Computed values

Formula	Space group	System	Functional	Remark	Result	measured
Cu2Mn3TiS8	R-3m	-	r²SCAN	-	elastic constant (C11) 139 GPa; elastic constant (C12) 65.5 GPa; elastic constant (C13) 58.1 GPa; elastic constant (C33) 146 GPa; elastic constant (C44) 30.8 GPa; elastic constant (C14) 11.9 GPa	-
LiEuCo4P4	P4/mmm	-	r²SCAN	-	formation energy -0.76 eV/atom	-
SmZn	#221	-	r²SCAN	-	volume 23.7 Å³/atom	volume = 23.76 Å³/atom (diffraction)
glassy Al$_{0.57}$Si$_{0.2}$B$_{0.16}$Sr$_{0.07}$O$_{1.565}$	-	-	r²SCAN	a learned potential made the glass	static dielectric constant 7.613	-
Ba$_2$AgZnSn$_2$	#187	-	r²SCAN	-	absorption of a small sphere in water (400 to 700 nm) 21 μm²/μm³; absorption of a small sphere in water (700 to 1350 nm) 6.6 μm²/μm³	-
CrGa	#198	-	r²SCAN	not the ground state; doubtful	density 7.649 g/cm³; mean distance to the nearest neighbour 2.398 Å; lattice constant a 4.728 Å; mean distance from the Cr site to its 13 nearest neighbours 2.706 Å	-
NiS2	P-3m1	-	HSE06+D3(BJ)	-	calculated band gap 0.00 eV	NiS2 (vaesite, Pa-3): band gap = 0.27 eV (300 K, approximate value)
Sb$_8$Se$_3$S$_9$	#2	$\mathrm{Se_{S}}$, most favourable growth environment for this defect, position 2i, (x, y, z) = (0.06, 0.06, 0.38)	r2SCAN+rVV10 with HSE06 band edges	-	formation energy with Fermi level in mid gap 0.01 eV	-
FeSeS	Pmn21	(101) surface, ending in S over Fe, from the bulk band edges	r²SCAN	-	surface ionization energy 5.10 eV	-
Mn2ZrGe4O12	P4/nbm	-	r2SCAN+U	-	elastic constant (C11) 219 GPa; elastic constant (C12) 114 GPa; elastic constant (C13) 96.4 GPa; elastic constant (C33) 228 GPa; elastic constant (C44) 66.3 GPa; elastic constant (C66) 70.9 GPa	-
brownmillerite Sr2In2O5	Ima2	-	GW (G0W0@r2SCAN)	-	calculated smallest direct gap 2.307 eV	-
RbPm(SeO$_4$)$_2$	#147	-	r²SCAN	-	electron mass (in the ab plane) 0.60 m_e; electron mass (along c) 0.66 m_e	-